Crystal & Space group & Case & lab value & Method & Remark & Result \\
\hline
CaGa7 & Fm-3m & wavelength: 633, thickness: 10 & - & PBEsol, for the best-conducting or the mean polarisation & - & lowest plasmon energy ħω_p (highest-conductivity or averaged polarization) 13.48 eV \\
wurtzite boron monophosphide & - & under an applied pressure of 16 GPa & BP (F-43m) at ambient pressure: Poisson's ratio = 0.15 (polycrystal, derived from nanoindentation modulus and X-ray bulk modulus); BP (sphalerite, F-43m) at ambient pressure: Debye temperature = 980 K (approximate, low-temperature form) & PET-OMAD-S (machine-learned potential) & - & C$_{44}$ 123.1 GPa; ν (Hill average) 0.229; isotropic aggregate V$_{P}$ 11.31 km s⁻¹; shear sound speed (polycrystalline) 6.704 km s⁻¹; elastic Debye temperature θ$_{D}$ 1005 K \\
RbYbPt$_{5}$ & P4/mmm, No. 123 & - & - & r2SCAN & - & calculated band gap E$_{g}$ 0.00 eV \\
NaCl-type yttrium monoarsenide & - & ε$_{biax}$ = -1.5% in the (001) plane & - & PET-OMat-S (machine-learned potential) & - & strain energy per atom 6.974 meV per atom; average in-plane stress (σ$_{xx}$ + σ$_{yy}$)/2 (tensile > 0) -3.117 GPa \\
RhCuAl4 & I422 & Li substituting for Cu, 1 in 4 & - & PBEsol & - & density of states N(E) averaged over approximately E$_{F}$ ± 0.4 eV 0.409 states/eV per atom \\
In$_{2}$S$_{2}$Br & C2/m, No. 12 & - & - & r2SCAN & - & electron effective mass m* 0.39 m0 \\
fluorite-type LaH2 & Fm-3m & - & resistivity = 30 μΩ cm (295 K) & PBEsol & - & resistivity ρ at 300 K 16.3 uOhm cm \\
NaFe2CrS4 & P3m1 & - & - & r2SCAN & - & ρ 3.55 g/cc; atomization energy per atom 4.07 eV per atom \\
SrNpN3 & Pm-3m & - & - & r2SCAN & - & E$_{form}$ -1.12 eV per atom \\
niobium metal (Nb) & - & - & C44 = 28.73 GPa (bcc, single crystal, 300 K, adiabatic), Poisson's ratio = 0.38 (bcc, 293 K), longitudinal speed of sound = 5.122 km/s (cubic, 0 K), transverse speed of sound = 2092 m/s (293 K), Debye temperature = 275 K (bcc, 298 K) & PBEsol & - & C$_{44}$ 17.45 GPa; ν (Hill average) 0.423; isotropic aggregate V$_{P}$ 5.026 km s⁻¹; shear sound speed (polycrystalline) 1.831 km s⁻¹; elastic Debye temperature θ$_{D}$ 238.8 K \\
Ba$_{2}$Sc$_{4}$Cu$_{11}$ & P$\bar{3}$m1, No. 164 & - & - & r2SCAN & - & ρ 5.24 g/cc; energy relative to competing phases 73 meV per atom; atomization energy per atom 3.84 eV per atom; density of states at the Fermi level 0.67 per eV per atom \\
Fe$_{8}$Ga$_{2}$C & Cmmm, No. 65 & - & - & r2SCAN & - & ρ 7.78 g/cc; energy relative to competing phases 100 meV per atom; atomization energy per atom 4.60 eV per atom; density of states at the Fermi level 0.51 per eV per atom \\
NaScS2 & R-3m & (10-14) surface & - & G0W0 from r2SCAN, with the vacuum from r2SCAN & - & surface ionization energy (G0W0) 6.31 eV; depth of the G0W0 quasiparticle conduction band edge below the vacuum level 2.86 eV \\
RbCd$_{2}$SbBr$_{2}$ & P$\bar{4}$m2, No. 115 & - & - & DD-RSH-CAM with spin-orbit coupling & - & calculated E$_{g}$^dir − E$_{g}$ (DD-RSH-CAM) 0.16 eV \\
Ni2PtAl3 & P4/mmm & - & - & r2SCAN & - & E$_{form}$ -0.77 eV per atom \\
Ba2Mg12Ru3Sn2 & R-3m & - & - & r2SCAN & - & net magnetization 0.19 μ_B/atom \\
RhTeBr & Pnma, No. 62 & - & - & r2SCAN & - & calculated minimum direct band gap 0.49 eV \\
rock-salt lanthanum monophosphide & Fm$\bar{3}$m, No. 225 & under an applied pressure of 4 GPa & - & PBEsol & without LO-TO splitting & maximum zone-center phonon frequency (no LO-TO splitting) 188 cm⁻¹ \\
YbRhIn$_{5}$ & P4/mmm, No. 123 & - & - & r2SCAN & - & E$_{form}$ -0.52 eV per atom \\
YGaAl$_{2}$N$_{4}$ & P3m1, No. 156 & uniaxial strain ε = -3% along [0001] & - & PBE & without LO-TO splitting & maximum zone-center phonon frequency (no LO-TO splitting) 804 cm⁻¹ \\
LaYTi$_{2}$O$_{6}$ & Pm, No. 6 & - & - & SevenNet-l3i5 (machine-learned potential) & doubtful: it relaxed to a cell whose proportions differ from the given one's by over 8% & softest optical mode frequency at q = 0 (negative if unstable) -120.7 cm⁻¹ \\
Ni$_{3}$O$_{4}$ & Cmmm, No. 65 & - & - & r2SCAN+U & - & ρ 5.75 g/cc; energy relative to competing phases -3 meV per atom \\
dolomite CaMgC$_{2}$O$_{6}$ & R$\bar{3}$, No. 148 & under an applied pressure of 4 GPa & - & HSE06@PBE & - & calculated band gap E$_{g}$ 7.31 eV \\
RhPd$_{8}$Pb & Amm2, No. 38 & - & - & PBE & - & ρ 12.06 g/cc; atomization energy per atom 3.90 eV per atom; density of states at the Fermi level 1.36 per eV per atom \\